First-principles data

r²SCAN run on Sr3MnN4(100) slab [P1, No. 1], outermost layer Sr, subsurface 2 N and, on the other side, outermost layer Sr, subsurface N and Sr finished: mean surface energy = 0.83 J/m², mean tensile surface stress averaged over directions = 0.7 N/m
SevenNet-0 (machine-learned potential) run on Ni3AuN [Pm-3m, No. 221] finished: elastic Debye temperature = 292.2 K
a Pourbaix diagram (r2SCAN, with tabulated energies of ions and oxides) run on Al2C [P63/mmc], pH: 7 finished: driving force to decompose in water at pH 7 and 1.23 V = 6.89 eV per atom, share of its atoms other than O and H that dissolve or leave as gas at pH 7 and 1.23 V = 33 %
r2SCAN with HSE06 band edges run on SrSi7P10 [P1, No. 1], samarium atom occupying a strontium lattice site (remark: 4f levels left out) finished: transition level above valence band (+1/0) = 1.25 eV, transition level below conduction band (+1/0) = 0.11 eV
G0W0 from r2SCAN run on KTaO3 [Pm-3m, No. 221] finished: complexity factor of the electrons by G0W0 = 2.1, electron mass by G0W0, in the lightest direction = 0.47 mₑ, electron mass by G0W0, in the heaviest direction = 0.47 mₑ, assured complexity factor of the electrons by G0W0 = 2.1, assured density-of-states mass of the electrons by G0W0 = 0.76 mₑ
r2SCAN+rVV10 run on C10H16O5 [P1, No. 1] finished: electrons per atom (filled shells, C 2p) = 2.7, band centre from the valence band top (filled shells, C 2p) = -4.63 eV, electrons per atom (filled shells, H 1s) = 0.7, band centre from the valence band top (filled shells, H 1s) = -4.73 eV, electrons per atom (filled shells, O 2p) = 4.5, band centre from the valence band top (filled shells, O 2p) = -3.31 eV
r2SCAN+rVV10 run on C24H24Cl6Sb [P-1, No. 2] finished: permittivity at 633 nm (ε1) = 4.8, permittivity at 633 nm (ε2) = 2.2
r²SCAN run on Co6NbTe3 [P63/m, No. 176] finished: bulk modulus = 67 GPa
r²SCAN run on CsTa(AsO4)2 [C2/m, No. 12] finished: energy above hull = 0.0 meV/atom, cohesive energy = 5.11 eV/atom, density = 4.56 g/cm³, formation energy with spin-orbit coupling = -2.011 eV/atom
r²SCAN run on Y2FeGaC [P4/mmm] finished: largest spin moment within a sphere = 2.15 μB
r²SCAN run on ZnTa2N4(100) slab [Fd-3m, No. 227], outermost layer a half layer of Zn, subsurface 2 N, from the bulk band edges finished: surface ionization energy = 5.38 eV
PET-OMat-S (machine-learned potential) run on HfTiGeSi3 [C2, No. 5] finished: lowest optical phonon at the zone centre (negative if imaginary) = 125.8 cm⁻¹